Compound; Space group; Method; Remark; E_f [eV/atom]; observed
ScAu2 intermetallic; I4/mmm, #139; PET-MAD (a learned potential that was trained on r2SCAN), at its own relaxed structure and not DFT's; -; -0.86; formation enthalpy -250.2 kJ/mol, or -0.8644 eV/atom (high-temperature direct synthesis calorimetry)
W2Co3Cu2Ni intermetallic; C2, #5; r²SCAN; -; 0.22; -
Fe3Ni5 intermetallic; Cmmm, #65; r²SCAN; -; -0.10; -
ordered Hf0.875Zr0.125O2; P1, #1; HSE; -; -3.61; -
calcium palladium silver silicide CaPdAgSi2; I-4m2, #119; HSE; doubtful: it includes the strain energy of another functional's geometry; -0.52; -
nickel iron aluminum sulfide NiFeAl2S5; C2/m, #12; r2SCAN+rVV10; -; -0.87; -
francium beryllium chloride Fr3BeCl5; I4/mcm, #140; r2SCAN+rVV10; -; -2.17; -
Pt2 S1 Se5 Ti1; P3m1, #156; LDA; doubtful: it includes the strain energy of another functional's geometry; -0.64; -
ScSn2N3; P-3m1; r2SCAN+SOC; -; -0.21; -
ZnGaAlSO3; P1; HSE; -; -1.88; -
tantalum rhodium phosphide TaRhP; Pnma, #62; r²SCAN; -; -0.86; -
lithium rhodium hydride Li3RhH4; Cmcm, #63; r²SCAN; -; -0.47; -